- B11 TiAu (P4/nmm), +1.12% shear strain between [110] and [001]: GGA-PBEsol theoretical band gap 0.00 eV
- Fr2ThBr6 (No. 225): r²SCAN+rVV10 theoretical band gap 4.46 eV
- Y3Ir (No. 63), under 2 GPa pressure: LDA theoretical band gap 0.00 eV; vs lab value: Y3Ir (Pnma) at ambient pressure: band gap 0 eV (metallic, no gap)
- MnOF2 (No. 14): r²SCAN theoretical band gap 0.72 eV
- PtP2S6 (C2): GW (G0W0 from r²SCAN) theoretical band gap 2.03 eV
- CPO2NF2 (No. 82): HSE theoretical band gap 7.83 eV
- Na2BeGeSe3S (No. 1), (001) biaxial strain, ε = +0.75%: GGA-PBEsol theoretical band gap 2.12 eV
- TlGeIO6 (P312): HSE theoretical band gap 3.00 eV
- CaCuF6 (C2/m): HSE theoretical band gap 1.87 eV
- C6H10O3 (No. 2): HSE theoretical band gap 3.74 eV
- Sc2InGa2N5 (No. 107): HSE theoretical band gap 1.43 eV
- NaFeAlH6 (No. 149), (0001) biaxial strain, ε = +1.5%: B3LYP theoretical band gap 3.44 eV
- Dy5Co(BO3)6 (P-3): HSE (remark: 4f levels left out) theoretical band gap 4.22 eV
- BaPdLiGa (No. 160): r²SCAN theoretical band gap 0.00 eV
- CuAs2O4 (No. 135): rev-vdW-DF2 theoretical band gap 0.68 eV
- La3Ge (Pm-3m): HSE theoretical band gap 0.00 eV
- NpTeI (No. 59): r²SCAN+rVV10 theoretical band gap 1.16 eV
- V2S3 (P-1): HSE theoretical band gap 0.71 eV
- C3Si (Pmma), +4.5% biaxial strain in the (001) plane, other dimensions held: HSE theoretical band gap 1.75 eV
- CuCrTeO6 (P42nm): HSE theoretical band gap 0.92 eV
- CrRu2Be (No. 225): HSE theoretical band gap 0.00 eV
- Mg2Cd2Hg2TeS5 (No. 5), -3% axial strain in the [010] direction: HSE theoretical band gap 1.67 eV
- Ni2Mo3O8 (No. 186): HSE theoretical band gap 2.85 eV; vs lab value: band gap 1.7 eV (polar hexagonal A2Mo3O8 (kamiokite type), single crystal, optical transmittance)
- Sc6Ru4FeCo (No. 123), SL with (m, n) = (1, 1): AM05 theoretical band gap 0.00 eV